Simulation summary

crystal  space group  case  functional  remark  formation energy from the elements [eV/atom]  experiment
Lu(OH)2Cl  Pnma  -  r²SCAN+D4  -  -2.31  -
TiCrAl6  P4/mmm  -  r2SCAN  -  -0.31  -
La3Pd4Si4  Immm  -  r2SCAN  -  -0.98  -
AgSiAsTe  Pca21  -  r2SCAN  -  -0.07  -
La2MgCu2  Cmmm  -  r2SCAN  -  -0.17  -
KCd2SbSe4  C2  -  r²SCAN+rVV10  -  -0.66  -
LaAcSeS2  Pnma  -  r²SCAN+D4  -  -2.51  -
CaAu3  Pm-3m  -  PBE  -  -0.50  -
Zr5Sn4  P63/mcm  -  r2SCAN  -  -0.65  -
Zn2SiO4 (zinc silicate)  I-42d  -  PBE  -  -2.01  Zn2SiO4 (R-3): formation enthalpy -1636.7 kJ/mol (298 K)
PbCdHf2O6  R3  -  r2SCAN  -  -2.74  -
MoReS4  -  freestanding sheet  MACE-MPA-0 (machine-learned potential)  -  -0.67  -
Mn3SiC  Cmcm  -  r2SCAN  -  -0.23  -
ZrSnSe2S2  Cmmm  m/n superlattice, m = 1, n = 1  SCAN  doubtful: it includes the strain energy of another functional's geometry  -0.89  -
HgGaO2  P63/mmc  -  r2SCAN  doubtful: it includes the strain energy of another functional's geometry  -1.29  -
ScCuGa  Pnma  -  PBE  -  -0.52  -
KCrTe3  Cmcm  -  r²SCAN+rVV10  -  -0.62  -
CaAl2O(BO3)2  R32  -  r²SCAN+rVV10  -  -3.08  -
ZrNb3  P4/nmm  -  r2SCAN  -  0.03  -
Mn2V2O7 (manganese pyrovanadate)  P-31m  -  r²SCAN+U  -  -2.31  -
TiS2  I41/amd  -  r2SCAN  -  -1.35  TiS2 (P-3m1): formation enthalpy -407 kJ/mol (powder, thermochemical tables of Kubaschewski et al.)
1T-palladium diselenide  -  -  rev-vdW-DF2  -  -0.31  -
HoHgCd  Immm  -  r2SCAN  -  -0.44  -
LiGaAsCl7  P63mc  -  r²SCAN+D4  -  -1.30  -
UFeSi2  Immm  -  r2SCAN  -  -0.36  -
LuYH3  Fd-3m  -  r2SCAN  -  -0.67  -
KHf8Os6Au4  P4/mmm  -  r2SCAN  -  -0.59  -
KCu2NbS4  Ama2  -  r2SCAN  -  -1.00  -
Na4Zn3Ni9O16  P2/m  -  r2SCAN  -  -1.33  -
RbSnAs  P63mc  -  r2SCAN  -  -0.48  -
Rb2Sn4O7  P-3  -  r2SCAN  -  -1.55  -
Sr2HfZrO6  Amm2  -  PBEsol  -  -3.38  -